Calculated properties

r2SCAN meta-GGA predicts that bulk PdBi2 has a (V_compound − V_elements)/V_elements of -13.1 %, a heat of formation of -57.9 kJ/mol, a decomposition energy (compound minus competing phases) of 0.99 kJ/mol, an E-modulus of 53.4 GPa, a volume modulus of elasticity of 57 GPa and a modulus of rigidity of 20 GPa.

PBEsol+DMFT predicts that Ni6CrW [Pmm2] (-1% [010] uniaxial strain) has a linear specific heat coefficient γ of 30.976 mJ/(mol K²).

Experimentally, V (Im-3m) has a Sommerfeld coefficient of 9.82 mJ/(mol K²). PBEsol+DMFT predicts that body-centered cubic vanadium (V) has a linear specific heat coefficient γ of 5.606 mJ/(mol K²).

r2SCAN meta-GGA gives In3Y2Ca [P4/mmm] an E above hull of 16 meV/atom, a cohesion energy of 3.51 eV atom⁻¹, a density of states at the Fermi level of 0.57 per eV per atom, a bare electronic specific heat coefficient γ of 8.10 mJ/(mol K²) and a ρ of 5.77 g cm⁻³.

r2SCAN meta-GGA gives Zr4Pt2N [Fd-3m] a bulk modulus of elasticity at 300 K of 177 GPa, a heat capacity at constant pressure (T = 300 K) of 163.8 J/(mol K), a gravimetric heat capacity (T = 300 K) of 0.213 J/g·K and an electronic part of the specific heat of 2.1 J/(mol K).

DFT (PBEsol) gives ordered Mg0.5Zn0.5O [P-4m2] a frequency of the lowest Γ-point optical mode (negative values denote imaginary frequencies) of 181.2 1/cm, an average linear CTE at 300 K of 4.335 ppm/K, a Grüneisen parameter at 300 K of 0.642, a CP(T = 300 K) of 38.42 J/(mol K) and a S at 298.15 K of 37.58 J/(mol K).

When CoYGe (Pnma) is measured, the Sommerfeld coefficient is 6.6 mJ/(mol K²) (below 10 K, from the specific heat, on a single crystal). PBEsol+DMFT predicts that CoYGe [P63/mmc] has a linear specific heat coefficient γ of 9.309 mJ/(mol K²).

PBEsol+DMFT predicts that CoHf6Se2 [P-62m] (+2.4% [1-100] uniaxial strain) has a linear specific heat coefficient γ of 11.115 mJ/(mol K²).

r2SCAN meta-GGA predicts that Zr8C5 [P4332] has an E above hull of 6 meV/atom, a cohesion energy of 7.28 eV atom⁻¹, a density of states at the Fermi level of 0.40 per eV per atom, a bare electronic specific heat coefficient γ of 12.2 mJ/(mol K²) and a ρ of 6.24 g cm⁻³.

r2SCAN+rVV10 predicts that Cu2SiTe3 [Cc] has a molar heat capacity at constant volume at 50 K of 57.0 J/(mol K), a molar heat capacity at constant volume at 100 K of 101.4 J/(mol K), a molar heat capacity at constant volume at 200 K of 132.0 J/(mol K), a molar heat capacity at constant volume at 298 K of 141.0 J/(mol K), a molar heat capacity at constant volume at 600 K of 147.6 J/(mol K) and a molar heat capacity at constant volume at 1000 K of 148.8 J/(mol K).

r2SCAN meta-GGA predicts that ZnAu2Ca3 [P4/mmm] has an E above hull of 62 meV/atom, a cohesion energy of 3.04 eV atom⁻¹, a density of states at the Fermi level of 0.70 per eV per atom, a bare electronic specific heat coefficient γ of 9.90 mJ/(mol K²), a ρ of 6.76 g cm⁻³ and a DFT+SOC formation energy of -0.620 eV atom⁻¹.

r2SCAN meta-GGA predicts that Nb5Ge2As [I4/mcm] has an E above hull of 36 meV/atom, a cohesion energy of 5.91 eV atom⁻¹, a density of states at the Fermi level of 0.51 per eV per atom, a bare electronic specific heat coefficient γ of 9.68 mJ/(mol K²) and a ρ of 8.50 g cm⁻³.